formula	space group	case	observed	functional	remark	result
LiCaSb	Pnma, No. 62	-	-	r²SCAN+SOC	The undoped crystal's own electrons and holes change the coefficient by 10 μV/K or more up to 10¹⁸ per cm³ at 900 K, and the second set's often at heavier doping and lower temperature too. Those values hang on the gap, and on giving electrons and holes the same relaxation time. r2SCAN usually makes a gap too narrow. HSE06 gives these bands a gap of 1.06 eV	undoped carriers of each sign (600 K) 8.8e+15 per cm³; undoped carriers of each sign (900 K) 3.1e+17 per cm³
V6AuGa	C2/m, No. 12	-	-	r2SCAN meta-GGA	-	magnetic moment 0.07 μB per atom
In0.3125Ga0.6875As0.1875Sb0.8125–Al0.75Ga0.25As0.0625Sb0.9375 heterointerface (substrate: GaSb(001))	-	-	-	HSE06+SOC	-	electron barrier from the first layer into the second 0.788 eV; hole barrier from the first layer into the second 0.331 eV; computed first layer's gap 0.292 eV; computed second layer's gap 1.41 eV
Rb3Ag2VBr9	P-3m1, No. 164	-	-	r²SCAN+U+rVV10	-	formation energy -1.21 eV per atom
Ca5Mn8O13	R3m, No. 160	-	-	r²SCAN+U	-	elastic constant (C11) 243 GPa; elastic constant (C12) 105 GPa; elastic constant (C13) 87.2 GPa; elastic constant (C33) 235 GPa; elastic constant (C44) 65.2 GPa; elastic constant (C14) 13.6 GPa
TiSn3O8	Immm, No. 71	(001) in-plane biaxial strain of +1%	-	r2SCAN meta-GGA	-	volume 11.9 Å³ per atom
Ba2ThP2N6	R-3m, No. 166	-	-	r2SCAN meta-GGA	-	distance to the next valence band 0.34 eV
SrLa2Au3	Cmmm, No. 65	-	-	r2SCAN meta-GGA	-	elastic constant (C44) 18.7 GPa; elastic constant (C55) 21.8 GPa; elastic constant (C66) 23.6 GPa
CuInMo2O8	C2/m, No. 12	-	-	HSE06 hybrid DFT	-	computed band gap with spin-orbit coupling 3.61 eV
La2NiGe3	Pmm2, No. 25	-	-	r2SCAN meta-GGA	-	electron-phonon coupling constant λ 0.407; electrons' mean free path at 300 K 4.460 nm
Cs2KRh(CN)6	P21/c	-	-	r²SCAN shifted to the HSE06 gap	-	onset of direct absorption at 1 per μm 7.21 eV; computed onset above band gap 0.05 eV; onset of direct absorption at 10 per μm 7.85 eV; direct absorption at 589 nm 0.00 per μm; efficiency of an ideal solar cell 0.5 μm thick by direct absorption 0.0 %
La2YAg6	P6/mmm	-	-	r2SCAN meta-GGA	-	interband ε2 (0.5 eV) 62; interband ε2 (0.75 eV) 48; interband ε2 (1 eV) 39; interband ε2 (1.25 eV) 33; interband ε2 (1.5 eV) 22; interband ε2 (2 eV) 8.4
C22H28MnN6O10S2	P-1, No. 2	-	-	HSE06 hybrid DFT	-	computed band gap 2.69 eV
ordered Cd0.5Hg0.5Se0.25Te0.75	Pm, No. 6	Ag atom occupying a Cd lattice site (next to 1 Se and 3 Te), 1 of 8 replaced	-	HSE06 hybrid DFT	doubtful: it includes the strain energy of another functional's geometry	substitution energy 1.56 eV
L12 Ni3Co	Pm-3m	-	Ni3Co (alloy, Fm-3m): ordered moment 1.9 μB (for Co, neutron diffuse scattering)	GGA-PBEsol	-	density of states within about 0.2 eV of the Fermi level 1.505 states/eV per atom; mean Fermi velocity 2.223 10⁵ m/s; spin polarisation near the Fermi level -78.79 %; largest spin moment on one atom 1.701 μB
AlGe	Pnnm, No. 58	-	-	r2SCAN meta-GGA	-	density 3.86 g/cm³; energy above competing phases 43 meV/atom; cohesive energy 3.69 eV/atom